Calculated properties

Calculations on Pm-3n Nb3Sn(110) on Fd-3m La2Hf2O7(110) with r2SCAN+rVV10 (remark: this method failed a lab check: work of separation) yield a work of interfacial separation of 1.40 J m-2. With r²SCAN, we obtain for cubic Hf<sub>3</sub>MgN<sub>4</sub> (Pm-3m) an absorption cross section per particle volume (C<sub>abs</sub>/V) for a small sphere immersed in water, 400 to 700 nm of 48 μm²/μm³ and an absorption cross section per particle volume (C<sub>abs</sub>/V) for a small sphere immersed in water, 700 to 1350 nm of 4.8 μm²/μm³. Calculations on PbMnSn2Cl8 (P-1) with HSE yield a largest magnitude of the magnetisation integrated over one Mn-centred atomic sphere of 4.50 μB. With r²SCAN, we obtain for orthorhombic Mo<sub>3</sub>ScB<sub>4</sub> (Amm2) an optical reflectivity R at 450 nm of 49 %, an optical reflectivity R at 550 nm of 52 %, an optical reflectivity R at 633 nm of 59 % and an optical reflectivity R at 650 nm of 59 %. Calculations on MgNiRh4Al2 (P4/mmm) with r²SCAN yield a distance between the nearest nickel and rhodium atoms of 2.56 Å, a distance between the nearest rhodium and aluminum atoms of 2.56 Å and a distance between the nearest magnesium and rhodium atoms of 2.62 Å. Calculations on a MgCu2-type W<sub>2</sub>Zr(331) slab with r²SCAN yield an electron work function of 3.73 eV. Calculations on rhombohedral PaCe<sub>3</sub>K<sub>3</sub>Se<sub>8</sub> (R-3m) with r2SCAN+rVV10 yield an electron density-of-states effective mass of 21 m_e, a N<sub>c</sub> at 300 K of 2.4e+21 per cm³, a separation between the lowest conduction band and the next one of the same spin of 0.00 eV, an exchange splitting between the conduction band minima of the two spin channels of 0.22 eV, a DOS effective mass m*<sub>DOS</sub> (holes) of 11 m_e and an effective density of states for holes at T = 300 K of 9e+20 per cm³. With r2SCAN+rVV10 with HSE06 band edges, we obtain for interstitial Mg in wurtzite MgTe a ZPL for capture of a valence-band hole (initial charge state +1) of 2.08 eV, a Franck–Condon relaxation energy on hole trapping by the +1 charge state of 0.43 eV, an E<sub>em</sub> (radiative h⁺ capture, initial charge +1) of 1.65 eV and an emission FWHM at 300 K for hole capture in charge state +1 of 0.36 eV. With r²SCAN, we obtain for CaGa2Al2 (I4/mmm) an average QTAIM charge of Ca of 1.38 e, an average QTAIM charge of Ga of -1.83 e and an average QTAIM charge of Al of 1.14 e. Calculations on the Cu(001)/brookite-type TiO<sub>2</sub>(110) interface with r2SCAN+rVV10 yield an interface spacing of 1.67 Å. With r²SCAN, we obtain for rhombohedral Ag<sub>6</sub>Ba<sub>12</sub>N (R-3) a saturation magnetisation μ_0M_s of 0.011 T and a spin polarization at the Fermi level of 14 %. With r2SCAN0, we obtain for hexagonal La<sub>2</sub>O<sub>2</sub>S (P-3m1) (structure relaxed at the r²SCAN level) a theoretical band gap E<sub>g</sub> of 5.02 eV. With r2SCAN + SOC, we obtain for orthorhombic Li<sub>3</sub>ClF<sub>2</sub> (Immm) a spin-orbit-induced spin splitting in the valence band of 0.00 meV, a valence-band linear Rashba/Dresselhaus spin-splitting coefficient of 0.00 eV Å, a SOC-induced conduction-band spin splitting of 0.00 meV and a SOC-induced spin-splitting parameter α (conduction band) of 0.00 eV Å. With r²SCAN, we obtain for Nb3N2 (R-3c) a maximum ρλ over the transport axes of 13.9 ×10⁻¹⁶ Ω m². Calculations on orthorhombic ZnBaF<sub>4</sub> (Cmc2<sub>1</sub>) with rev-vdW-DF2 yield a volume per atom of 15.0 A^3/atom. When it is measured, the volume is 14.72 Å³/atom (113 K, diffraction). Calculations on tetragonal Ru<sub>7</sub>Sr<sub>2</sub>B<sub>8</sub> (P4<sub>2</sub>/m) with r²SCAN yield an absorption cross section per particle volume (C<sub>abs</sub>/V) for a small sphere immersed in water, 400 to 700 nm of 11 μm²/μm³ and an absorption cross section per particle volume (C<sub>abs</sub>/V) for a small sphere immersed in water, 700 to 1350 nm of 4.9 μm²/μm³. Calculations on monoclinic FeNiHTeO<sub>6</sub> (P2<sub>1</sub>) with r2SCAN+U yield a largest site-resolved magnetic moment of 3.97 μB and a ferromagnetic stabilization energy relative to the lowest competing magnetic order of -62 meV per magnetic atom. With r²SCAN, we obtain for the (312) surface of Cd5TeSe4 (I-4) a surface energy γ of 0.34 J m-2. With r²SCAN, we obtain for orthorhombic ZnPtRuY<sub>2</sub> (Imm2) an electronic density of states near the Fermi level (within about 0.2 eV) of 0.494 states/eV per atom. With r²SCAN, we obtain for ruthenium-99 Mössbauer spectra of monoclinic Ir<sub>3</sub>Ru<sub>3</sub>V<sub>2</sub> (Pm) a site-averaged isomer shift δ<sub>IS</sub> (rel. to Ru metal) of 0.00 mm/s. Calculations on mobile electrons in cubic NbAgO<sub>3</sub> (Pm-3m) with r2SCAN + SOC yield a Seebeck coefficient at 900 K and a carrier concentration of 1e+18 cm⁻³ of -724 uV/K, a Seebeck coefficient at 900 K and a carrier concentration of 1e+19 cm⁻³ of -526 uV/K, a Seebeck coefficient at 900 K and a carrier concentration of 1e+20 cm⁻³ of -329 uV/K and a Seebeck coefficient at 900 K and a carrier concentration of 1e+21 cm⁻³ of -143 uV/K. Calculations on rhombohedral Pd<sub>3</sub>Te<sub>2</sub> (R32) with MS-B86bl yield a volume per atom of 21.1 A^3/atom. Calculations on rhombohedral YKS<sub>2</sub> (R-3m) with r2SCAN+rVV10 yield an E above hull of 0.0 meV/atom, an E<sub>coh</sub> of 5.06 eV atom⁻¹ and a mass per unit volume of 3.13 g/cm3. Calculations on SmCdGa (P-62m) with r2SCAN, for the best-conducting or the mean polarisation (remark: above a zero of ε1 at 0.27 eV that is too damped to count) yield a lowest plasmon excitation energy (polarization-averaged or polarized along the best-conducting direction) of 12.23 eV. Calculations on a vacant oxygen site in monoclinic TbTaO4 (terbium tantalate) (C2/c, monoclinic) (crystallographic site 8f, atomic coordinates (0.24, 0.47, 0.21)) with r2SCAN with HSE06 band edges yield a ZPL for capture of a valence-band hole (initial charge state +1) of 3.42 eV, a Franck–Condon relaxation energy on hole trapping by the +1 charge state of 1.36 eV, an average phonon energy for hole capture in charge state +1 of 45 meV, a Huang–Rhys factor S (lower bound, hole capture, q = +1) of 30.6, a classical hole capture barrier (q = +1) of 0.78 eV and an E<sub>em</sub> (radiative h⁺ capture, initial charge +1) of 2.06 eV. With r²SCAN, we obtain for tetragonal CuPd<sub>3</sub> (I4/mmm) a real part of the relative permittivity at 633 nm of -13 and an ε<sub>2</sub> at 633 nm of 19. Calculations on P6422 TaSi2(10-10) on I-42m Cu2ZnGeS4(110) with r2SCAN+rVV10 (remark: this method failed a lab check: work of separation) yield a work of interfacial separation of 1.86 J m-2. Calculations on orthorhombic C<sub>5</sub>H<sub>6</sub>MnN<sub>8</sub> (Fdd2) with r2SCAN+rVV10 yield an E above hull of 303 meV/atom, an E<sub>coh</sub> of 4.66 eV atom⁻¹ and a mass per unit volume of 1.81 g/cm3. With a dielectric-dependent hybrid + SOC, we obtain for the junction between β-Al0.25In0.25Ga1.5O3 and β-(Al0.125Ga0.875)2O3, (001) orientation, at the in-plane lattice constant of β-(Al0.125Ga0.875)2O3 (remark: this method failed a lab check: barrier for holes) an E<sub>v</sub>(β-Al0.25In0.25Ga1.5O3) - E<sub>v</sub>(β-(Al0.125Ga0.875)2O3) of -0.001 eV. Calculations on hexagonal AlRh<sub>3</sub> (P6<sub>3</sub>/mmc) with r²SCAN yield a distance between the nearest rhodium and aluminum atoms of 2.66 Å. Calculations on amorphous Hf91Sc9 oxynitride with 7% N with r2SCAN+rVV10 (remark: a learned potential made the glass) yield an ε<sub>∞</sub> of 4.62 and a static dielectric constant ε<sub>0</sub> of 20.7. With r²SCAN, we obtain for monoclinic ordered BaAgCuSe<sub>0.5</sub>S<sub>1.5</sub> (Cm) a ΔH<sub>f</sub> of -1.07 eV atom⁻¹.